Compound; Symmetry; Theory; Result; experiment
Ru3Zn intermetallic; P-6m2; r²SCAN; "interband ε2 (3 eV) 27; interband ε2 (5 eV) 8.5"; -
dhcp La; P63/mmc; r²SCAN; "isotropic shear modulus 12.2 GPa; isotropic Young's modulus 31.1 GPa; isotropic Poisson's ratio 0.272; elastic constant C11 39.9 GPa; elastic constant C12 17.8 GPa; elastic constant C13 10.7 GPa"; shear modulus = 14.9 GPa (dhcp), Young's modulus = 38.4 GPa (low reliability), Poisson's ratio = 0.28 (polycrystal, 295 K)